First-principles data

compound	space group	system	functional	remark	top zone-centre optical mode [cm⁻¹]	observed
AgZn3InSe5	P1	-	MACE-MPA-0 (machine-learned potential)	without LO-TO splitting	220	-
Pb5ZnSe6	C2/m	-	PET-OMat-S (machine-learned potential)	without LO-TO splitting	151	-
InGaSe$_2$	#156	pressure: 0.5 GPa	r²SCAN+D3(BJ)	without LO-TO splitting	273	-
KSbS$_2$	#15	-	r²SCAN+rVV10	without LO-TO splitting	331	-
PtNiCoAl3	P4mm	-	MACE-MPA-0 (machine-learned potential)	without LO-TO splitting	341	-
SrPd2F6	C2/m	-	r²SCAN+rVV10	has imaginary modes; without LO-TO splitting	542	-
C$_{16}$H$_{24}$I$_4$CuN$_2$	#5	-	rVV10	without LO-TO splitting	3183	-
BaAuS$_6$	#2	-	r²SCAN+rVV10	without LO-TO splitting	560	-
GaTe	#12	-	r²SCAN+rVV10	has imaginary modes; without LO-TO splitting	286	GaTe (monoclinic layered, C2/m): highest zone-centre phonon = 280 cm⁻¹ (300 K, Raman spectroscopy)
A15 Cr$_3$Ge	-	under biaxial strain of -3% in the (001) plane, other dimensions fixed	PET-OMAD-S (machine-learned potential)	without LO-TO splitting	383	-
La$_2$PdZnAs$_2$O$_2$	#115	under biaxial strain of +2.4% in the (110) plane, other dimensions fixed	r2SCAN meta-GGA	without LO-TO splitting	415	-
Cs$_2$SeCl$_4$Br$_2$	#139	-	HISS	without LO-TO splitting	284	-
Si$_5$C$_2$Ge$_3$	#160	pressure: 8 GPa	r2SCAN meta-GGA	without LO-TO splitting	772	-
ZrVAl$_2$	#139	in the TiVAl$_2$ lattice	PET-MAD-S 1.6 (machine-learned potential)	without LO-TO splitting	360	-
RhIn3	P42/mnm	-	r2SCAN meta-GGA	without LO-TO splitting	233	-
CaPd2P4	I4/mmm	-	HSE06 hybrid DFT	without LO-TO splitting	563	-
NiC$_2$N$_4$H$_2$	#58	-	r2SCAN meta-GGA	without LO-TO splitting	3466	-
Nb$_2$PdSi$_2$	#71	+1.5% [100] uniaxial strain	PET-OMat-S (machine-learned potential)	without LO-TO splitting	461	-
CdZn$_3$S$_4$	#115	-	r²SCAN+D4	without LO-TO splitting	333	-
In$_3$AsSb$_2$	#156	in the In$_3$PSb$_2$ lattice	GGA-PBEsol	without LO-TO splitting	211	-
GaAlNAs	#115	in the GaAlNP lattice	GGA-PBEsol	without LO-TO splitting	591	-
SrHgIn$_2$Ge	#107	-2.4% biaxial strain parallel to (110)	PET-MAD-S 1.6 (machine-learned potential)	without LO-TO splitting	192	-
Sr$_6$PbO$_8$	#225	-	GGA-PBEsol	without LO-TO splitting	444	-
LiO$_3$	#44	-	r2SCAN meta-GGA	without LO-TO splitting	1115	-
MoP2	Cmc21	-	DFT-LDA	without LO-TO splitting	541	-
CaAlGe	#187	in the BaAlGe lattice	GGA-PBEsol	without LO-TO splitting	335	-
CoAg$_2$Cu	#123	-	optPBE-vdW	without LO-TO splitting	201	-
RbBrF$_2$	#166	-0.75% biaxial strain parallel to (0001)	HISS	without LO-TO splitting	494	-
Mg2PbGePAs3	P1	on the lattice of Mg2SnPbPAs3	PET-OMAD-S (machine-learned potential)	without LO-TO splitting	321	-
Mg4SSe2Te	R3m	-	PET-MAD-S 1.6 (machine-learned potential)	without LO-TO splitting	371	-
CH4	C2/c	-	PBEsol+D3(BJ)	without LO-TO splitting	3096	-
GaAlN2	P4/mmm	at 6 GPa	PET-OMat-S (machine-learned potential)	without LO-TO splitting	651	-